Copper has a first electron affinity of 119 kJ/mol.

What is the first electron affinity of zinc? It is zero or negative, since the atom doesn't bind an extra electron.